Calculations on Te on Si's site next to Te on Si's site in diamond cubic Si (Fd-3m) with DFT (r2SCAN) yield a pair binding energy (Te_Si¹⁺ + Te_Si¹⁺ -> (Te_Si-Te_Si)²⁺, > 0 is attractive) of 0.82 eV, a pair binding energy (Te_Si⁰ + Te_Si¹⁺ -> (Te_Si-Te_Si)¹⁺, > 0 is attractive) of 1.01 eV and a pair binding energy (Te_Si⁰ + Te_Si⁰ -> (Te_Si-Te_Si)⁰, > 0 is attractive) of 0.97 eV. Calculations on FrScC₂O₆ (C2/c, No. 15) with DFT (r2SCAN) yield a convex hull distance ΔE_hull of 0.0 meV per atom, a density of 4.33 g/cm³ and a ΔHf (incl. SOC) of -2.219 eV/atom. With r²SCAN+rVV10, we obtain for chromium(II) hydrazinium sulfate (Cr(N₂H₅)₂(SO₄)₂) (P1̄, No. 2) a ΔEf of -0.9 eV/atom. With DFT (r2SCAN), we obtain for La₁₂Si₅Bi (Immm, No. 71) a ΔEf of -0.6 eV/atom. Calculations on Ir₅Fe (Cmmm, No. 65) with DFT (r2SCAN) yield a total magnetic moment per atom of 0.0 μ_B/atom. With r²SCAN+rVV10, we obtain for a P3̄m1 SrMg₂Bi₂(101̄1)/P3₁21 BiPO₄(101̄0) junction a d_min (film–substrate) of 1.91 Å. With DFT (r2SCAN), we obtain for CuLi₂AsO₄ (Pmn2₁, No. 31) an n-type DOS effective mass of 0.54 mₑ, a conduction band effective density of states Nc at room temperature of 9.9e+18 cm⁻³, a ΔE to next CB of 2.29 eV, a mh of 8.0 mₑ, a density-of-states mass md* for holes of 21 mₑ and a VB effective density of states at room temperature of 2.4e+21 cm⁻³. Calculations on N vacancy in Zn2SnSiN4 (Pmn21) (site 2a at 0 0.68 0.33) with r²SCAN with HSE06 band edges yield a luminescence band width at room temperature for capture of an electron by the defect with charge +2 of 0.47 eV. Calculations on Rh₃HfMg₂ (P4/mmm, No. 123) with DFT (r2SCAN) yield a cell volume per atom of 16 Å³/atom. Calculations on V₂MnN₃ (Amm2, No. 38) with DFT-PBEsol yield a total magnetic moment per atom of 0.0 μ_B/atom. With DFT-PBEsol, we obtain for cubic spinel zinc germanate a cell volume per atom of 10 Å³/atom. As measured, Zn2GeO4 (R-3) has a volume of 13.41 Å³/atom (diffraction). Calculations on In₂Sc (I4₁/amd, No. 141) with DFT (r2SCAN) yield an incompressibility of 68 GPa.